Calculated properties

Se substituting for Te (site 1 of 4) in Cd4ZnSTe4 (R3m) (1 in 16) was studied in DD-r2SCANH, where its calculated widest gap near the Fermi level equals 1.444 eV and its calculated gap between filled and empty levels equals 1.444 eV. A neutral missing sulfur atom in TiHfS2Se2 (C2/m) (supercell of 36 atoms) was studied in r2SCAN+D3(BJ), where its calculated widest gap near the Fermi level equals 0.602 eV and its calculated gap between filled and empty levels equals 0.000 eV. Within HSE, KTbS2 (R-3m) (remark: doubtful) is found to have a calculated widest gap near the Fermi level of 3.055 eV. Within mBEEF, a sulfur-on-oxygen substitution in YFrO2 (P6_3/mmc) (sublattice concentration 1/16) is found to have a calculated widest gap near the Fermi level of 3.236 eV and a calculated gap between filled and empty levels of 3.236 eV. Within DD-r2SCANH, I substituting for Cl in Li2ClBr (I-42d) (1 in 8) is found to have a calculated widest gap near the Fermi level of 7.461 eV and a calculated gap between filled and empty levels of 7.461 eV. Within HSE, a mercury-on-aluminum substitution in AlBiO3 (P4mm) (sublattice concentration 1/8) is found to have a calculated widest gap near the Fermi level of 2.873 eV and a calculated gap between filled and empty levels of 0.000 eV. A germanium-on-arsenic substitution in B3As2Sb (I-4m2) (sublattice concentration 1/10) was studied in HSE, where its calculated widest gap near the Fermi level equals 1.315 eV and its calculated gap between filled and empty levels equals 0.000 eV. Within HSE, Zn2Cd2SeTe3 (C2) is found to have a calculated widest gap near the Fermi level of 1.718 eV and a calculated gap between filled and empty levels of 1.718 eV. CaCsBr3 (Cmcm) was studied in r²SCAN, where its calculated widest gap near the Fermi level equals 4.947 eV and its calculated gap between filled and empty levels equals 4.947 eV. Within r²SCAN, sillimanite (Al2SiO5) (Pnma) is found to have a calculated widest gap near the Fermi level of 5.959 eV and a calculated gap between filled and empty levels of 5.959 eV. When it is measured, the band gap is 9.1 eV (single crystal, XPS valence edge plus core-level electron energy loss onset). An arsenic-on-nitrogen substitution (site 2 of 2) in orthorhombic BeSiN2 (Pna2_1) (sublattice concentration 1/32) was studied in r2SCAN0, where its calculated widest gap near the Fermi level equals 5.939 eV and its calculated gap between filled and empty levels equals 5.939 eV. A germanium-on-antimony substitution (site 5 of 5) in Al6In2As3Sb5 (R3m) (sublattice concentration 1/15) was studied in HSE, where its calculated widest gap near the Fermi level equals 0.730 eV and its calculated gap between filled and empty levels equals 0.000 eV. Within r2SCAN+D3(BJ), a neutral Ga-on-Al antisite in Ga3AlSe2S2 (P3m1) (32-atom cell) is found to have a calculated widest gap near the Fermi level of 1.558 eV and a calculated gap between filled and empty levels of 1.558 eV. Within M06, In6N2P3As (Cm) (remark: doubtful) is found to have a calculated widest gap near the Fermi level of 0.384 eV and a calculated gap between filled and empty levels of 0.384 eV. Al2Ga4P5As (P3m1) was studied in HSE, where its calculated widest gap near the Fermi level equals 2.039 eV and its calculated gap between filled and empty levels equals 2.039 eV. A neutral Se vacancy in YInSe3 (R3c) (30-atom cell) was studied in HSE, where its calculated widest gap near the Fermi level equals 1.613 eV and its calculated gap between filled and empty levels equals 1.613 eV. A bromine-on-tellurium substitution (site 10 of 10) in Ge2Bi2Te5 (P1) (sublattice concentration 1/20) was studied in vdW-DF3-opt2, where its calculated widest gap near the Fermi level equals 0.240 eV and its calculated gap between filled and empty levels equals 0.000 eV. Within mBEEF, an iodine-on-tellurium substitution in AgLuTe2 (P-3m1) (sublattice concentration 1/18) is found to have a calculated widest gap near the Fermi level of 1.021 eV and a calculated gap between filled and empty levels of 0.000 eV. Within GGA-PBEsol, Zn substituting for Al in Sc4InAl2N7 (R-3m) (16.7% Zn) is found to have a calculated widest gap near the Fermi level of 0.829 eV and a calculated gap between filled and empty levels of 0.000 eV. antifluorite Na2Se was studied in SCAN, where its calculated widest gap near the Fermi level equals 2.633 eV and its calculated gap between filled and empty levels equals 2.633 eV. FeRuTiGe (F-43m) was studied in HSE, where its calculated widest gap near the Fermi level equals 1.333 eV and its calculated gap between filled and empty levels equals 1.333 eV. Within DD-RSH-CAM, a sodium-on-silver substitution in Ag2SrGeS4 (I222) (sublattice concentration 1/8) is found to have a calculated widest gap near the Fermi level of 2.122 eV and a calculated gap between filled and empty levels of 2.122 eV. In experiments on undoped Ag2SrGeS4 (tetragonal Ag2BaGeS4 type, I-42m), the band gap is 1.73 eV (powder, diffuse reflectance). Within HSE, a molybdenum-on-tungsten substitution in W2NaRb3O8 (P-3m1) (sublattice concentration 1/6) is found to have a calculated widest gap near the Fermi level of 6.426 eV and a calculated gap between filled and empty levels of 6.426 eV. A neutral missing lead atom in Pb2MgS2Se (I4/mmm) (supercell of 30 atoms) was studied in HSE, where its calculated widest gap near the Fermi level equals 1.738 eV and its calculated gap between filled and empty levels equals 0.000 eV.